Q: What does DFT (r2SCAN) give for CaRu2Zn3 (P6/mmm)?
A: The N(E_F) is 0.35 per eV per atom.

Task: estimate the LAK result for wolframite InNbO4 (uniaxial strain ∥ [010]: +1.5%).
Answer: volume per atom 12.7 Å³/atom
When unstrained InNbO4 (P2/c) is measured, the volume is 11.96 Å³/atom (diffraction).

Q: What does r²SCAN+rVV10 shifted to the HSE06 gap give for β-HgO2?
A: The computed onset energy in excess of the band gap E_g is 0.44 eV, the direct absorption edge (α = 10 μm⁻¹) is 2.77 eV, the direct optical absorption coefficient α at λ = 589 nm is 0.00 per μm and the theoretical maximum power conversion efficiency of a 0.5 μm thick solar cell from direct absorption is 13.2 %.

Q: What does r²SCAN with HSE06 band edges give for tin substituting for bismuth in Bi2Pt2O7 pyrochlore (remark: further charges may be stable)?
A: The N_unpaired (q = +1) is 0.00 and the N_unpaired (q = 0) is 1.

Q: What does hybrid DFT (HSE06) give for Mo on Zn's site in zinc-blende ZnSe (F-43m)?
A: The luminescence band width at 300 K for capture of an electron by the defect with charge +2 is 0.35 eV.

Q: What does DFT (r2SCAN) give for Ba4CaCu3O9 (#223)?
A: The magnetic moment per atom is 0.00 Bohr magnetons per atom.

Q: What does r²SCAN+rVV10 give for Cs3Tl3HgBr8 (#166)?
A: The E_f is -1.26 eV atom⁻¹.

Task: estimate the r²SCAN+rVV10 result for Sb2OF8 (#12).
Answer: electron effective mass m_e* along the b direction 0.54 m₀, electron effective mass at 4° from the a axis 0.62 m₀ and effective mass of electrons at an angle of 4° to the normal of the ab plane 1.4 m₀

Task: estimate the r²SCAN+rVV10 result for C14H20O2 (#2).
Answer: distance to the convex hull 87 meV atom⁻¹, cohesion energy 4.69 eV atom⁻¹ and crystallographic density D_x 1.23 g/cm3

Task: estimate the DFT (r2SCAN) result for amorphous Cr50Al25C25 (remark: a learned potential made the glass).
Answer: harmonic lattice specific heat C_V at 100 K 0.229 J g⁻¹ K⁻¹, harmonic lattice specific heat C_V at 150 K 0.361 J g⁻¹ K⁻¹, harmonic lattice specific heat C_V at 200 K 0.451 J g⁻¹ K⁻¹, harmonic lattice specific heat C_V at 250 K 0.513 J g⁻¹ K⁻¹, harmonic lattice specific heat C_V at 300 K 0.556 J g⁻¹ K⁻¹ and harmonic lattice specific heat C_V at 400 K 0.608 J g⁻¹ K⁻¹

Task: estimate the DFT (PBEsol) result for Ta2Mo (#129).
Answer: bulk modulus B 229 GPa

Task: estimate the r²SCAN+rVV10 with HSE06 band edges result for a film of AgAlSe2 (101) on InGaAs2 (100) [zincblende (110)].
Answer: barrier height for holes going from AgAlSe2 to InGaAs2 -0.93 eV and barrier height for electrons going from InGaAs2 to AgAlSe2 0.82 eV

Task: estimate the DFT (r2SCAN) result for sigma-phase Nb2Al (temp. 600 K).
Answer: median mean free path Λ of thermal energy carriers 48 nm, median phonon group velocity (heat-carrying modes) 3.4 km s⁻¹ and median relaxation time τ of the heat carriers 14 ps

Q: What does G0W0 from HSE06 with spin-orbit coupling give for Sr4Ca2Pb2NF (#139) (start: HSE06)?
A: The G0W0 class margin is 0.03 eV, the E_inv (G0W0, negative for inverted bands) is -0.03 eV and the lasting inversion energy E_inv at the G_0W_0 level is -0.03 eV.

Task: estimate the DFT (r2SCAN) result for EuAl2Si2O8 (#147).
Answer: effective mass of electrons 0.47 m₀

Q: What does hybrid DFT (HSE06) give for Sr4IrO6 (#167)?
A: The optical birefringence at a wavelength of 193 nm based on the HSE06 electronic structure is 0.116 and the real part of the complex refractive index at 193 nm from HSE06 bands is 2.54.

Task: estimate the DFT (r2SCAN) result for La3YV4O16 (C222).
Answer: V rms displacement from equilibrium along a, ⟨u_a²⟩^(1/2), at 298 K 0.062 Å, rms displacement of V along the b axis at 298 K 0.078 Å, √⟨u_c²⟩ of V at 298 K 0.078 Å, O rms displacement from equilibrium along a, ⟨u_a²⟩^(1/2), at 298 K 0.091 Å, rms displacement of O along the b axis at 298 K 0.109 Å and √⟨u_c²⟩ of O at 298 K 0.109 Å

Q: What does r²SCAN+rVV10 give for Ba2Ga (I4/mmm)?
A: The 450 nm reflectance is 48 %, the 550 nm reflectance is 56 %, the 633 nm reflectance is 53 % and the 650 nm reflectance is 53 %.

Q: What does hybrid DFT (HSE06) give for Ga2SiSe (#122)?
A: The computed E_g is 1.75 eV.

Q: What does DFT (r2SCAN) give for BaSrYTaO6 (P42/n)?
A: The magnetic moment per atom is 0.00 Bohr magnetons per atom.

Task: estimate the r²SCAN+U result for a (0001)-oriented surface of CoPtF6 (#148) (terminated by half a plane of Co, with 3 F beneath).
Answer: energy of occupied surface states above the valence band maximum 0.90 eV and average surface stress (f_xx + f_yy)/2 (positive in tension) -1.3 N/m

Task: estimate the DFT (r2SCAN) result for CaPd4Zn2 (#69).
Answer: average Bader volume of Ca 12.9 Å3, average Bader volume of Pd 18.8 Å3 and average Bader volume of Zn 13.8 Å3

Task: estimate the r²SCAN+U+rVV10 result for KLiVCl6 (C2).
Answer: distance to the convex hull 38 meV atom⁻¹ and crystallographic density D_x 2.23 g/cm3

Q: What does r²SCAN+rVV10 give for amorphous ZnO–SnO2–Ga2O3 (59.5 mol% ZnO, 32.4 mol% SnO2, 8.1 mol% Ga2O3) (remark: a learned potential made the glass)?
A: The electronic dielectric constant is 4.14 and the ε_static is 14.6.